compound, symmetry, case, method, remark, result, experiment
Cs2AgAu, "Fm-3m, #225", -, r2SCAN+rVV10, -, volume 38.6 Å³ per atom, -
Ca2FeO4, C2/m, "double counting: following, kelvin: 600", PBEsol+DMFT at 600 K, -, magnetic-ion contribution to the states at the poorer edge of that gap 40 %, -
TiTaCu2, "P-6m2, #187", -, DFT (LDA), -, computed bandgap 0.00 eV, -
NaIrTe2, "R-3m, #166", -, DFT (r2SCAN), -, volume 25.5 Å³ per atom, -
LuOI, "P4/nmm, #129", -, hybrid DFT (HSE06), -, computed direct gap E_g^dir 4.56 eV, -
PbBrF, "R-3m, #166", -, r2SCAN+rVV10, -, volume 25.8 Å³ per atom, PbBrF (P4/nmm): volume 22.10 Å³/atom (diffraction)
Mg3P2, Pn-3m, -1.5% biaxial strain in the (111) plane, DFT-PBE, -, lowest ω_opt(Γ) (< 0 if imaginary) -40.81 cm⁻¹, -
LaAuS2, "R-3m, #166", -, hybrid DFT (HSE06), -, computed bandgap 3.18 eV, -
MgZn2O3, "I4/mmm, #139", -2.25% uniaxial strain along [001], rigid-ion Morse (force field), -, E(ε) − E(0) 4.160 meV per atom; uniaxial stress (tension positive) -6.706 GPa, -
CuMg9O10, P-3m1, -, DFT-PBE, -, net spin moment 0.05 Bohr magnetons per atom, -
ThCr2Si2-type BaRh2As2, -, "(101) face, 11.5 Å film", DFT-PBEsol, -, surface energy 0.93 J m-2, -
WAl5, "P6_322, #182", -, revPBE, doubtful: it includes the strain energy of another functional's geometry, E_f -0.15 eV/atom, -